Simulation summary

We ran r2SCAN+rVV10 on C13H15ClN2O4 in #2 and found that its hull distance is 285 meV atom⁻¹, its E_coh is 4.75 eV per atom and its ρ is 1.54 g/cm^3.
We ran r2SCAN+rVV10 on C14H20N2O4 in #15 and found that its hull distance is 166 meV atom⁻¹, its E_coh is 4.67 eV per atom and its ρ is 1.43 g/cm^3.
We ran r2SCAN meta-GGA on Ba3Sc2UO9 in #164 and found that its hull distance is 0.0 meV atom⁻¹, its E_coh is 6.55 eV per atom, its ρ is 6.54 g/cm^3 and its formation energy per atom including spin-orbit coupling is -3.552 eV per atom.
When Fr2Np2S5 in Cmce is calculated with r2SCAN+rVV10, the hull distance is 10 meV atom⁻¹, the ρ is 7.09 g/cm^3 and the formation energy per atom including spin-orbit coupling is -1.709 eV per atom.
We ran r2SCAN+rVV10 on AcI3 (actinium triiodide) in #176 and found that its hull distance is 0.0 meV atom⁻¹, its E_coh is 3.89 eV per atom, its ρ is 6.03 g/cm^3 and its formation energy per atom including spin-orbit coupling is -1.822 eV per atom.
We ran r2SCAN+rVV10 on La7SbP5 in #63 and found that its hull distance is 0.0 meV atom⁻¹, its E_coh is 5.53 eV per atom, its ρ is 5.40 g/cm^3 and its formation energy per atom including spin-orbit coupling is -1.674 eV per atom.
When Ca3Ti2Si4O14 in #15 is calculated with r2SCAN+U, the hull distance is 54 meV atom⁻¹ and the ρ is 3.34 g/cm^3.
When HgGe2I4 in #166 is calculated with r2SCAN+rVV10, the hull distance is 65 meV atom⁻¹, the E_coh is 2.31 eV per atom, the ρ is 5.66 g/cm^3 and the formation energy per atom including spin-orbit coupling is -0.193 eV per atom.
When Sn2P2O7 in P-1 is calculated with r2SCAN+rVV10, the hull distance is 9 meV atom⁻¹, the E_coh is 5.18 eV per atom, the ρ is 4.05 g/cm^3 and the formation energy per atom including spin-orbit coupling is -2.084 eV per atom. Experiment gives Sn2P2O7 (phase not stated) a density of 4.009 g/cm³ (amorphous powder).
We ran r2SCAN+rVV10 on ScHBr2 in #160 and found that its hull distance is 0.0 meV atom⁻¹, its E_coh is 3.91 eV per atom and its ρ is 4.44 g/cm^3.
We ran r2SCAN+U on CuAu2F12 in #15 and found that its hull distance is 0.0 meV atom⁻¹, its ρ is 5.89 g/cm^3 and its formation energy per atom including spin-orbit coupling is -1.236 eV per atom.
We ran r2SCAN+rVV10 on C15H9ClN4O in #2 and found that its hull distance is 340 meV atom⁻¹, its E_coh is 5.31 eV per atom and its ρ is 1.52 g/cm^3.
When Rb4Mn3Cl10 in #139 is calculated with r2SCAN+U+rVV10, the hull distance is 0.0 meV atom⁻¹ and the ρ is 3.13 g/cm^3.
When Al2W3O12 in Pbcn is calculated with r2SCAN meta-GGA, the hull distance is 12 meV atom⁻¹, the E_coh is 6.43 eV per atom, the ρ is 5.06 g/cm^3 and the formation energy per atom including spin-orbit coupling is -2.585 eV per atom. In the lab, it shows a density of 5080 kg/m³.
When RbLuP2S6 in #2 is calculated with r2SCAN meta-GGA, the hull distance is 0.0 meV atom⁻¹, the E_coh is 4.05 eV per atom and the ρ is 3.46 g/cm^3.
When NaErSe2 in #166 is calculated with r2SCAN meta-GGA (remark: 4f levels left out), the hull distance is 0.0 meV atom⁻¹ and the ρ is 5.78 g/cm^3.
When Na3MoBr7 in #8 is calculated with r2SCAN+U+rVV10, the hull distance is 105 meV atom⁻¹ and the ρ is 3.33 g/cm^3.
We ran r2SCAN+U on Sr10Co2Fe3Mo5O30 in P-1 (remark: One compound that might be among its lowest competing phases, Sr20CoFe9Mo10O60 (from the Materials Project, space group P-1, with 200 atoms in its primitive cell), went uncalculated, so the energy above the hull may be too low) and found that its hull distance is 9 meV atom⁻¹.
When K2[B(OH)3](C2O4) in #62 is calculated with r2SCAN+rVV10, the hull distance is 44 meV atom⁻¹, the E_coh is 5.05 eV per atom and the ρ is 2.16 g/cm^3.
We ran r2SCAN+rVV10 on Cs2Li2SrBr6 in #12 and found that its hull distance is 63 meV atom⁻¹, its E_coh is 3.41 eV per atom and its ρ is 3.50 g/cm^3.
When SrAgP3O9 in P-1 is calculated with r2SCAN meta-GGA, the hull distance is 0.0 meV atom⁻¹, the E_coh is 5.26 eV per atom and the ρ is 3.81 g/cm^3.
We ran r2SCAN+rVV10 on chalcopyrite LiInSe2 in I-42d and found that its hull distance is 0.0 meV atom⁻¹, its E_coh is 3.44 eV per atom and its ρ is 4.49 g/cm^3. In the lab, LiInSe2 (orthorhombic, Pna21) shows a density of 4.47 g/cm³.
We ran r2SCAN+rVV10 on YAuGeTe3 in #11 and found that its hull distance is 113 meV atom⁻¹, its E_coh is 3.92 eV per atom, its ρ is 7.06 g/cm^3 and its formation energy per atom including spin-orbit coupling is -0.618 eV per atom.
We ran r2SCAN+U on CdNi(TeO3)2 in #1 and found that its hull distance is 96 meV atom⁻¹, its ρ is 6.30 g/cm^3 and its formation energy per atom including spin-orbit coupling is -1.169 eV per atom.